Calculated properties

At the MACE-MPA-0 (machine-learned potential) level, SrInClBr2 (space group P21/m) shows a formation energy from the elements of -1.79 eV/atom.
At the r2SCAN level, monoclinic AcON (space group C2/m) shows a formation energy from the elements of -2.35 eV/atom.
According to r2SCAN+rVV10, monoclinic Mg6PdBi3 (space group P2_1/m) has a formation energy from the elements of -0.24 eV/atom.
At the r2SCAN level, monoclinic Lu15ZrO24 (space group C2) shows a formation energy from the elements of -3.80 eV/atom.
According to PBEsol, rhombohedral ordered Cs0.5RbNa1.5Bi (space group R-3m) has a formation energy from the elements of -0.34 eV/atom.
According to r2SCAN, monoclinic Ca2Ir3Si5 (space group C2/c) has a formation energy from the elements of -0.86 eV/atom.
According to PBEsol, tetragonal KLiSe (space group P4/nmm) has a formation energy from the elements of -1.22 eV/atom.
At the r2SCAN+rVV10 level, C8H18N2O4 (space group C2/m) shows a formation energy from the elements of -0.44 eV/atom.
At the rev-vdW-DF2 level, BiSbC3H6Te2Cl2 (space group Pm) shows a formation energy from the elements of -0.31 eV/atom.
At the r2SCAN level, tetragonal Ni2TiIn (space group P4/mmm) shows a formation energy from the elements of -0.35 eV/atom. In the lab, Ni2TiIn (Fm-3m) shows a formation enthalpy of -114 kJ/mol (by high-temperature direct reaction calorimetry).
At the r2SCAN+U level, monoclinic BaCuPdF6 (space group C2) shows a formation energy from the elements of -2.47 eV/atom.
According to PET-OMAD-S (machine-learned potential), monoclinic C26H12Cl4GaSe14 (space group P2_1/m) (remark: doubtful: it includes the strain energy of another functional's geometry) has a formation energy from the elements of 0.16 eV/atom.
At the r2SCAN level, tetragonal SrCuAlN (space group P4/nmm) shows a formation energy from the elements of -0.59 eV/atom.
At the r2SCAN-L level, tetragonal TiAlC2 (space group P4/mmm) shows a formation energy from the elements of -0.21 eV/atom.
At the r2SCAN level, Na5Mg2Tl4 (space group P2/m) shows a formation energy from the elements of -0.12 eV/atom.
At the HSE06 level, tetragonal CaVPt2Sn (space group I-4m2) shows a formation energy from the elements of -0.58 eV/atom.
According to PET-OMAD-S (machine-learned potential), CSi5 (space group Cmc21) has a formation energy from the elements of 0.25 eV/atom.
According to vdW-DF3-opt1, orthorhombic Ti2AgAl3 (space group Cmmm) has a formation energy from the elements of -0.36 eV/atom.
At the r2SCAN level, tetragonal ScPtAu2 (space group I-4m2) shows a formation energy from the elements of -0.80 eV/atom.
According to r2SCAN+U+rVV10, monoclinic Cs6Fe2O5 (space group C2/m) has a formation energy from the elements of -1.48 eV/atom.
At the r2SCAN level, CaTiVCo2Sb3 (space group P3m1) shows a formation energy from the elements of -0.57 eV/atom.
At the AM05 level, CuZrP2 (space group P4/nmm) shows a formation energy from the elements of -0.87 eV/atom.
According to LDA, monoclinic RbLiMg3O4 (space group Cm) (remark: doubtful: it includes the strain energy of another functional's geometry) has a formation energy from the elements of -2.57 eV/atom.
According to r2SCAN, PbBiPuO6 (space group P-31c) has a formation energy from the elements of -1.79 eV/atom.